Calculated properties

Crystal, Symmetry, Functional, Mean atomic volume V_at (T = 300 K) [Å^3/atom], ρ(300 K) [g/cm³], Static bulk modulus B_0 [GPa], Volumetric elastic modulus at 0 K [GPa], Volumetric elastic modulus at room temperature [GPa], Heat capacity at constant pressure (T = 300 K) [J/(mol K)], expt.
ScSb₃Te₆, #166, r2SCAN+rVV10, 32.81, 5.95, 28, 27, 24, 247, -
BaAl₂O(BO₃)₂, #155, r2SCAN meta-GGA, 14.93, 3.01, 97, 94, 95, 188, -
Th2S3-type Ti2O3, Pnma, r2SCAN+U, 9.37, 5.09, 208, 201, 197, 94.0, "bulk modulus 258.3 GPa (powder, synchrotron X-ray diffraction under pressure); Ti2O3 (R-3c): volume 10.53 Å³/atom (diffraction), density 4.486 g/cm³ (298 K); Ti2O3 (corundum structure, R-3c): heat capacity 97.4 J/(mol K) (300 K)"
In₃AlP₄, #215, r2SCAN meta-GGA, 24.46, 4.20, 74, 72, 72, 177.6, -
2H-SnS2, P-3m1, r2SCAN+rVV10, 23.34, 4.34, 25, 24, 22, 68.1, "density 4.5 g/cm³ (288 to 298 K), bulk modulus 27.9 GPa, heat capacity 70.12 J/(mol K) (298 K)"
beta-GaS, P63/mmc, r2SCAN+rVV10, 21.75, 3.89, 27, 26, 24, 44.8, "volume 21.57 Å³/atom (diffraction), density 3.86 g/cm³ (298 K), bulk modulus 37 GPa, heat capacity 46 J/(mol K) (298.15 K)"
SrGe₄O₉, #150, r2SCAN meta-GGA, 12.85, 4.82, 99, 96, 95, 251, "volume 12.60 Å³/atom (293 K, diffraction)"
AgInSe₂, #166, r2SCAN meta-GGA, 23.04, 6.86, 66, 65, 60, 102.8, "AgInSe2 (chalcopyrite, I-42d): density 5.81 g/cm³ (X-ray), bulk modulus 42 GPa; AgInSe2 (I-42d): volume 27.00 Å³/atom (diffraction)"